Computed values

1. cubic Laves phase ZrV2: r2SCAN relative change in magnetic moment per unit volumetric strain, (dM/M)/(dV/V) 4.01, K 102 GPa; vs expt.: bulk modulus 135.1 GPa (resonant ultrasound spectroscopy)
2. orthorhombic Ba2 Ge3 Sn1 (Fmmm, no. 69): r2SCAN 400–700 nm absorption cross section per volume of a sphere in water in the small-particle limit 14 μm²/μm³, 700–1350 nm absorption cross section per volume of a sphere in water in the small-particle limit 11 μm²/μm³
3. cubic Hf1 O4 Si1 (F-43m, no. 216): GW (G₀W₀@HSE06) calculated direct gap E_g,dir 7.611 eV
4. hexagonal Ba1 Ir1 (P63/mmc, no. 194): r²SCAN+rVV10 Ba 5d partial density of states at the Fermi level per eV per Ba atom 0.33, Ir 5d partial density of states at the Fermi level per eV per Ir atom 0.83
5. orthorhombic K3 Re1 S4 (Cmc21, no. 36): r²SCAN+rVV10 E_above_hull 27 meV atom⁻¹, cohesive energy E_c 3.91 eV atom⁻¹, density 3.25 g cm⁻³, formation energy with SOC -1.021 eV atom⁻¹
6. CuAuSe2S2 (P21/m), at 600 K: r2SCAN median mean free path of heat-carrying phonons 33 nm, median v_g of heat-carrying phonons 1.9 km/s, median τ of heat-carrying phonons 16 ps
7. hexagonal Cr1 Sc6 Te2 (P-62m, no. 189), I_Te center, substitution level 1/6: PBEsol substitution energy 1.09 eV
8. tetragonal Cu1 P3 Pt4 Sr2 (P-4m2, no. 115): r2SCAN reflectance at 450 nm 45 %, reflectance at 550 nm 46 %, reflectance at 633 nm 47 %, reflectance at 650 nm 47 %
9. monoclinic Bi2 Te3 (C2/m, no. 12): r²SCAN+rVV10 calculated energy band gap of an isolated layer 1.33 eV, calculated smallest direct gap of the isolated layer 1.43 eV, calculated monolayer band gap with spin-orbit coupling 0.58 eV
10. glassy SiSrYOxNy (Si:Sr:Y = 54:37:9, O:N = 61:39): a learned potential density 3.733 g cm⁻³, atomic number density 69.021 atoms/nm³, average cation coordination number 5.291
11. orthorhombic Cu1 Si2 Y1 (Cmcm, no. 63): r2SCAN density 5.15 g cm⁻³, energy relative to competing phases 39 meV atom⁻¹, cohesive energy E_c 4.97 eV atom⁻¹, DOS at the Fermi level 0.20 per eV per atom
12. orthorhombic Ag2 Al1 Mg8 (Imm2, no. 44): r2SCAN closest Mg–Ag contact distance 2.76 Å, closest Mg–Al contact distance 2.86 Å
13. ScNb3O6 (P-62m): r2SCAN volume 12.0 Å^3/atom
14. monoclinic Pb3 Te6 Tl2 U1 (C2/m, no. 12): r²SCAN+rVV10 principal component of the electric field gradient at the thallium site -0.87 ×10²¹ V/m², η_Q(Tl) 0.71
15. glassy O0.6667Hf0.3333, Zr_Hf center, ⟨…⟩ over sites: r2SCAN (remark: the same calculation in HSE06 failed its lab check; a learned potential made the glass) trap level E_t − E_v (0/+) 0.26 eV, trap level E_t − E_v (-/0) 4.14 eV
16. TlCaLaCl6 (P-31c): HSE06 calculated bandgap energy 5.31 eV
17. S incorporated on Ge or Si sites at the boundary between the Si0.75Ge0.25 layer and the underlying Si(110), 1.19 × 10¹⁴ atoms per square centimeter: r2SCAN (remark: the alloy is an ordered stand-in) interfacial segregation energy (Si bulk reference) -0.09 eV, interface segregation energy with respect to a bulk-like site in Si0.75Ge0.25 0.03 eV, dopant energy difference (Si0.75Ge0.25 interior minus Si interior) -0.12 eV
18. Ba6P2Br3Cl (C2/m): r²SCAN+rVV10 400–700 nm absorption cross section per volume of a sphere in water in the small-particle limit 9.0 μm²/μm³, 700–1350 nm absorption cross section per volume of a sphere in water in the small-particle limit 24 μm²/μm³
19. orthorhombic Cu1 V1 (Cmmm, no. 65): PBEsol volume 12.3 Å^3/atom
20. Ag2O (Fd-3m), (210) surface: r2SCAN surface energy σ 0.18 J/m^2
21. V4O7 (P-1): r²SCAN+U K_0 217 GPa
22. rhombohedral Ca3 O6 U1 (R-3, no. 148), conduction electrons: r²SCAN + spin-orbit coupling (remark: The electrons are so heavy that they may hop rather than move in bands, which the calculation assumes) S (900 K, doping 1e+18 cm⁻³) -814 uV/K, S (900 K, doping 1e+19 cm⁻³) -616 uV/K, S (900 K, doping 1e+20 cm⁻³) -417 uV/K, S (900 K, doping 1e+21 cm⁻³) -212 uV/K
23. orthorhombic F7 Tl1 Y2 (Cmmm, no. 65): r2SCAN electron effective mass m_e* along the a direction 0.84 m0, m_e*[001] 0.96 m0, electron m* (∥ b) 2.3 m0
24. triclinic C26H36N2O2 (P-1, no. 2): r²SCAN+rVV10 C11 17.0 GPa, C12 8.9 GPa, C13 5.4 GPa, C22 19.1 GPa, C23 7.5 GPa, C33 42.0 GPa